Calculated properties

## CuAu-ordered Ga2AsP
r²SCAN+D3(BJ) results
mixing enthalpy with respect to F-43m GaP and F-43m GaAs: 6.932 meV atom⁻¹

## Ga2TeSe2 (space group Cc, No. 9)
r²SCAN+rVV10 results
c_V(298 K): 0.278 J/g·K

## SbO2 (space group Pnna, No. 52), p-type conduction
HSE06+SOC results
absolute Seebeck coefficient S(T = 300 K) at doping level N = 1e+18 cm⁻³: 673 uV/K
absolute Seebeck coefficient S(T = 300 K) at doping level N = 1e+19 cm⁻³: 475 uV/K
absolute Seebeck coefficient S(T = 300 K) at doping level N = 1e+20 cm⁻³: 277 uV/K
absolute Seebeck coefficient S(T = 300 K) at doping level N = 1e+21 cm⁻³: 93 uV/K

## Na2HCl (space group P4/mmm, No. 123)
DFT (r2SCAN) results
remark: doubtful
electron effective mass: 0.45 m₀

## layered LiMoO2 (space group R-3m), at 4 GPa
DFT (r2SCAN) results
lowest zone-centre optic mode frequency (negative when imaginary): 286.3 cm⁻¹

## BaB2SiTe6 (space group P1, No. 1)
optB86b-vdW results
remark: doubtful
hole conductivity effective mass (directional harmonic mean): 0.470 m₀

## Pb2BiNbO6 (space group R3), on the lattice of Sn2BiNbO6
hybrid DFT (HSE06) results
computed lowest direct band-gap energy E_dir: 3.529 eV

## a-Tm0.6Ta0.4O1.9/GaN interface
r²SCAN with hybrid band edges results
remark: a learned potential made the glass; this method failed a lab check: barrier for electrons; 4f levels left out
ΔE_c (Tm0.6Ta0.4O1.9 relative to GaN): 1.785 eV

## cubic ScS(100)/cubic ZnS(110) interface
r²SCAN+rVV10 results
remark: this method failed a lab check: work of separation
W_sep: 0.748 J/m2

## HfO2 (space group P42/nmc), electrons
r²SCAN+SOC results
absolute Seebeck coefficient S(T = 300 K) at doping level N = 1e+18 cm⁻³: -539 uV/K
absolute Seebeck coefficient S(T = 300 K) at doping level N = 1e+19 cm⁻³: -344 uV/K
absolute Seebeck coefficient S(T = 300 K) at doping level N = 1e+20 cm⁻³: -165 uV/K
absolute Seebeck coefficient S(T = 300 K) at doping level N = 1e+21 cm⁻³: -51 uV/K

## anti-ThCr2Si2-type Ce2BiO2 (space group I4/mmm)
r²SCAN+rVV10 results
V/N: 21.5 Å^3/atom
experimental value: volume = 22.35 Å³/atom (diffraction)

## yttrium rhodium phosphide Y3Rh4P4 (space group Immm, No. 71)
DFT (r2SCAN) results
R(450 nm): 46 %
R(550 nm): 47 %
R(633 nm): 45 %
R(650 nm): 46 %

## amorphous Ge8S56Se36
r²SCAN+rVV10 results
remark: a learned potential made the glass; its conductivities tend to be high
k_min(300 K) in the Cahill-Pohl model: 0.26 W/(m K)
κ_min (Cahill-Pohl, high-T limit): 0.26 W/(m K)
longitudinal speed of sound: 2.17 km/s
v_T: 1.15 km/s

## MgTiGe2O7 (space group C2)
DFT (r2SCAN) results
V/N: 11.7 Å^3/atom

## orthorhombic perovskite LaYO3, (001) in-plane biaxial strain of -1.2%
DFT (PBEsol) results
lowest zone-centre optic mode frequency (negative when imaginary): 51.53 cm⁻¹
one-third of the trace of the high-frequency dielectric tensor: 4.671
n_avg (long-wavelength limit, mean over directions): 2.161

## calcium indium fluoride CaIn2F8 (space group C2/m, No. 12)
DFT (r2SCAN) results
V/N: 14.2 Å^3/atom

## RbMgPO4 (space group Pna21, No. 33)
DFT (r2SCAN) results
V/N: 15.9 Å^3/atom

## MnCo4Al3 intermetallic (space group Pmmm, No. 47)
r²SCAN+DMFT at 600 K with a fixed double counting results
minimum of the magnetic-ion character at the VBM and at the CBM (DMFT, 0 if gapless or if the gap is set by a wide band): 0.00 %

## FeCu2Al4 (space group I4/mmm)
DFT (r2SCAN) results
V/N: 14.0 Å^3/atom

## sodium strontium thorium telluride Na2SrThTe4 (space group P2/m, No. 10)
r²SCAN+rVV10 shifted to the HSE06 gap results
computed absorption onset energy minus bandgap: 0.76 eV
direct-transition absorption onset at α = 10 × 10⁴ cm⁻¹: 2.85 eV
linear absorption coefficient (direct transitions, 589 nm): 0.10 per μm
η_max of an ideal 0.5 μm thick solar cell (direct transitions only): 9.1 %

## cobalt indium chromium selenide CoInCr4Se8 (space group F-43m, No. 216)
r²SCAN+SOC results
m_orb(Co) for M ∥ a: 0.111 μB
m_orb(Cr) for M ∥ a: -0.005 μB

## rubidium cadmium zirconium fluoride RbCdZrF7 (space group Cmcm, No. 63), (010)-oriented surface, terminated by a half-occupied layer of Rb, with F beneath
DFT (r2SCAN) results
outward displacement of the outermost Rb atoms relative to the slab centre: -0.26 Å

## RhIrGa2 intermetallic (space group P4/mmm, No. 123)
DFT (r2SCAN) results
R(450 nm): 47 %
R(550 nm): 46 %
R(633 nm): 47 %
R(650 nm): 47 %

## Ag2Au5Zn2In (space group P4/mbm)
DFT (r2SCAN) results
In 5s PDOS per atom integrated over occupied states: 1.4
centroid of the occupied In 5s PDOS (E_F = 0): -6.02 eV
In 5p PDOS per atom integrated over occupied states: 2.6
centroid of the occupied In 5p PDOS (E_F = 0): -3.77 eV